Calculated properties

[r2SCAN meta-GGA] PbAl2S4 (Cccm): computed bandgap = 3.0 eV
[HSE06 hybrid DFT] TaLaSi (P4/nmm, No. 129), constrained to the LaZrSi lattice: computed bandgap = 0.0 eV
[G0W0 with spin-orbit coupling] Nb2TiZnPb4O12 (Pm, No. 6): computed bandgap = 3.2 eV
[r2SCAN+U+rVV10] Tl6MnCl8 (Fm-3m): computed bandgap = 2.7 eV
[r2SCAN meta-GGA] Co2NiGa2 (Cmcm): computed bandgap = 0.0 eV
[HSE06 hybrid DFT] CaTlO2Br (P21/m, No. 11): computed bandgap = 2.8 eV
[evGW@r2SCAN] NaScTe2 (P-421m, No. 113), constrained to the ScAgTe2 lattice: computed bandgap = 2.0 eV; vs lab value: unstrained NaScTe2 (R-3m): band gap = 1.2 eV (powder, optical absorption)
[r2SCAN meta-GGA] VPbO3Cl (Pnma, No. 62): computed bandgap = 2.4 eV; vs lab value: band gap = 2.25 eV (powder, diffuse reflectance)
[HSE06 hybrid DFT] MgCaSrSbAs (Cmc21, No. 36): computed bandgap = 1.6 eV
[HSE06 hybrid DFT] CsIrPoO6 (Imma): computed bandgap = 0.1 eV
[r2SCAN+D3(BJ)] V2WS5Te (Cm, No. 8): computed bandgap = 0.0 eV
[vdW-DF2] In3GaSe3S (R3m), +3.6% shear strain between [11-20] and [0001]: computed bandgap = 0.3 eV
[r2SCAN+rVV10] PdBaGe3 (I4mm, No. 107): computed bandgap = 0.0 eV
[HSE06 hybrid DFT] MgAg2SiSe4 (I-4, No. 82): computed bandgap = 2.2 eV
[r2SCAN0] K2S (Fm-3m), on the r2SCAN+rVV10 structure: computed bandgap = 4.2 eV
[HSE06 hybrid DFT] CdCuAg2Cl6 (P1, No. 1): computed bandgap = 1.9 eV
[r2SCAN meta-GGA] Ba2Cu7(AsO4)6 (P-1): computed bandgap = 1.1 eV
[HSE06 hybrid DFT] RhMn3Li2O8 (C2/m, No. 12): computed bandgap = 1.7 eV
[HSE06 hybrid DFT] Na2CaVO9P2 (Pnma, No. 62): computed bandgap = 4.0 eV
[HSE06 hybrid DFT] InTlK4Cl6 (C2/m, No. 12), under biaxial strain of +1.5% in the (010) plane: computed bandgap = 4.3 eV
[HSE06 hybrid DFT] Pt3Zr3Sb4 (I-43d, No. 220): computed bandgap = 1.1 eV
[r2SCAN meta-GGA] Al2Au2C3 (R3m, No. 160): computed bandgap = 0.0 eV
[DFT-LDA] TiZrSnS6 (Cm): computed bandgap = 0.4 eV
[HSE06 hybrid DFT] Rb2GeI2Cl2 (I4/mmm, No. 139): computed bandgap = 2.1 eV